hafnium zinc arsenide (Hf₆ZnAs₂) in P6̄2m, No. 189; DFT (r2SCAN); energy above hull: 19 meV/atom; cohesive energy: 5.70 eV/atom; states at Fermi level: 0.36 per eV per atom; unenhanced Sommerfeld coefficient: 7.65 mJ/(mol K²); density: 12.36 g/cm³; formation energy with spin-orbit coupling: -0.660 eV/atom
GeS₅Y₆ in C2/m, No. 12; DFT (r2SCAN); energy above hull: 2 meV/atom; cohesive energy: 5.73 eV/atom; states at Fermi level: 0.35 per eV per atom; unenhanced Sommerfeld coefficient: 10.0 mJ/(mol K²); density: 4.84 g/cm³
intermetallic Nb₄Mn₂In₅ in P2/m, No. 10; DFT (r2SCAN); energy above hull: 107 meV/atom; cohesive energy: 4.02 eV/atom; states at Fermi level: 0.43 per eV per atom; unenhanced Sommerfeld coefficient: 11.1 mJ/(mol K²); density: 8.45 g/cm³
copper chromium selenide (CuCr₅Se₈) in F4̄3m, No. 216; DFT (r2SCAN); vibrational entropy (50 K): 45 J/(mol K); vibrational entropy (100 K): 151 J/(mol K); vibrational entropy (200 K): 336 J/(mol K); vibrational entropy (298 K): 463 J/(mol K); vibrational entropy (600 K): 699 J/(mol K); vibrational entropy (1000 K): 876 J/(mol K)
BNi₈Si₂ in C2/m, No. 12; DFT (r2SCAN); energy above hull: 65 meV/atom; cohesive energy: 5.13 eV/atom; states at Fermi level: 0.59 per eV per atom; unenhanced Sommerfeld coefficient: 15.2 mJ/(mol K²); density: 7.91 g/cm³
zirconium iron silicide (Zr₃Fe₈Si) in R3m, No. 160; DFT (r2SCAN); energy above hull: 122 meV/atom; cohesive energy: 5.08 eV/atom; states at Fermi level: 0.40 per eV per atom; unenhanced Sommerfeld coefficient: 11.3 mJ/(mol K²); density: 7.29 g/cm³
Al₂MgS₂Se₂ in R3̄m, No. 166; r²SCAN+rVV10; vibrational entropy (50 K): 15.4 J/(mol K); vibrational entropy (100 K): 55.3 J/(mol K); vibrational entropy (200 K): 131.6 J/(mol K); vibrational entropy (298 K): 189.0 J/(mol K); vibrational entropy (600 K): 303.1 J/(mol K); vibrational entropy (1000 K): 390.6 J/(mol K)
amorphous Si34Ge26Te40; r²SCAN+rVV10 (remark: a learned potential made the glass); vibrational entropy at 300 K: 4.41 k_B per atom; zero-point energy: 34.2 meV/atom
intermetallic MoPd₆In in P4/mmm, No. 123; DFT (r2SCAN); energy above hull: 28 meV/atom; cohesive energy: 4.34 eV/atom; states at Fermi level: 0.43 per eV per atom; unenhanced Sommerfeld coefficient: 8.24 mJ/(mol K²); density: 11.42 g/cm³
Co8Ir in I4/mmm; DFT (r2SCAN); cohesive energy: 4.98 eV/atom; states at Fermi level: 0.71 per eV per atom; unenhanced Sommerfeld coefficient: 15.12 mJ/(mol K²); density: 10.77 g/cm³; formation energy with spin-orbit coupling: 0.013 eV/atom
intermetallic WCo₂ in Immm, No. 71; PBEsol+DMFT; electronic heat capacity coefficient γ: 15.447 mJ/(mol K²)
SnHfSi2O8 in Cmmm; PET-OMAD-S (machine-learned potential); lowest optical phonon at the zone centre (negative if imaginary): 84.16 cm⁻¹; mean linear thermal expansion coefficient at 300 K: 4.450 10⁻⁶/K; mean Grüneisen parameter at 300 K: 1.125; heat capacity at constant pressure at 300 K: 208.8 J/(mol K); entropy at 298.15 K: 176.3 J/(mol K)
antimony arsenide (SbAs) in P2₁3, No. 198, temperature: 300; self-consistent phonons (a learned potential corrected by r²SCAN, on DFT's structure as the potential relaxed it when warm); lowest static frequency in the superlattice at 300 K by SCPH in a potential corrected to r2SCAN: 19 cm⁻¹; static frequency of the softest mode that doubles the cell at 300 K by SCPH in a potential corrected to r2SCAN: 26 cm⁻¹; static frequency of the lowest optical mode at Γ at 300 K by SCPH in a potential corrected to r2SCAN: 38 cm⁻¹; anharmonicity σ, with zero-point motion, at 300 K by SCPH in a potential corrected to r2SCAN: 0.20; vibrational free energy at 300 K by SCPH in a potential corrected to r2SCAN: -48.3 meV per atom; vibrational entropy at 300 K by SCPH in a potential corrected to r2SCAN: 83.0 J/(mol K)
intermetallic Sc₃PtAu₂In₃ in P6̄2m, No. 189; DFT (r2SCAN); energy above hull: 0.0 meV/atom; cohesive energy: 4.38 eV/atom; states at Fermi level: 0.39 per eV per atom; unenhanced Sommerfeld coefficient: 8.37 mJ/(mol K²); density: 9.83 g/cm³; formation energy with spin-orbit coupling: -0.869 eV/atom
intermetallic CoNiZnGa in F4̄3m, No. 216; DFT (r2SCAN); energy above hull: 8 meV/atom; cohesive energy: 3.66 eV/atom; states at Fermi level: 0.27 per eV per atom; unenhanced Sommerfeld coefficient: 2.56 mJ/(mol K²); density: 8.91 g/cm³
Mg3Pt2Ge2 in Pbcm; DFT (r2SCAN); energy above hull: 0.0 meV/atom; cohesive energy: 4.11 eV/atom; states at Fermi level: 0.22 per eV per atom; unenhanced Sommerfeld coefficient: 3.64 mJ/(mol K²); density: 8.10 g/cm³; formation energy with spin-orbit coupling: -0.630 eV/atom
platinum palladium antimonide (PtPdSb₄) in Imma, No. 74; PBEsol+DMFT; electronic heat capacity coefficient γ: 4.740 mJ/(mol K²)
wurtzite manganese(II) oxide (MnO); r²SCAN+U; isochoric heat capacity (50 K): 9.2 J/(mol K); isochoric heat capacity (100 K): 19.2 J/(mol K); isochoric heat capacity (200 K): 33.8 J/(mol K); isochoric heat capacity (298 K): 41.0 J/(mol K); isochoric heat capacity (600 K): 47.4 J/(mol K); isochoric heat capacity (1000 K): 49.0 J/(mol K); vs lab value: MnO (Fm-3m): heat capacity 45.4 J/(mol K) (298.15 K, evaluated compilation)
Ba4PdO6 in R-3c; DFT (r2SCAN); vibrational entropy (50 K): 34 J/(mol K); vibrational entropy (100 K): 99 J/(mol K); vibrational entropy (200 K): 217 J/(mol K); vibrational entropy (298 K): 306 J/(mol K); vibrational entropy (600 K): 483 J/(mol K); vibrational entropy (1000 K): 620 J/(mol K)
FeIr3 in P4/mmm, +2.25% biaxial strain in the (001) plane, other dimensions held; PBEsol+DMFT; electronic heat capacity coefficient γ: 18.080 mJ/(mol K²)
BSi₂Ti₆ in P6̄2m, No. 189; DFT (r2SCAN); isochoric heat capacity (50 K): 14.4 J/(mol K); isochoric heat capacity (100 K): 76.5 J/(mol K); isochoric heat capacity (200 K): 158.4 J/(mol K); isochoric heat capacity (298 K): 189.9 J/(mol K); isochoric heat capacity (600 K): 215.1 J/(mol K); isochoric heat capacity (1000 K): 220.5 J/(mol K)
HNPa₂Se₂ in Ibam, No. 72; DFT (r2SCAN); energy above hull: 14 meV/atom; cohesive energy: 5.74 eV/atom; states at Fermi level: 0.29 per eV per atom; unenhanced Sommerfeld coefficient: 4.08 mJ/(mol K²); density: 9.77 g/cm³; formation energy with spin-orbit coupling: -1.592 eV/atom
RuSbAs in P21/c; DFT-PBEsol; lowest optical phonon at the zone centre (negative if imaginary): 68.93 cm⁻¹; mean linear thermal expansion coefficient at 300 K: 7.224 10⁻⁶/K; mean Grüneisen parameter at 300 K: 1.357; heat capacity at constant pressure at 300 K: 72.75 J/(mol K); entropy at 298.15 K: 103.41 J/(mol K)
scandium zirconium titanium oxide (Sc₄ZrTiO₂) in P6̄m2, No. 187, 1/1 superlattice; PBEsol+DMFT (remark: doubtful: the k-mesh, or the interpolation on it, may be too coarse); electronic heat capacity coefficient γ: 21.656 mJ/(mol K²)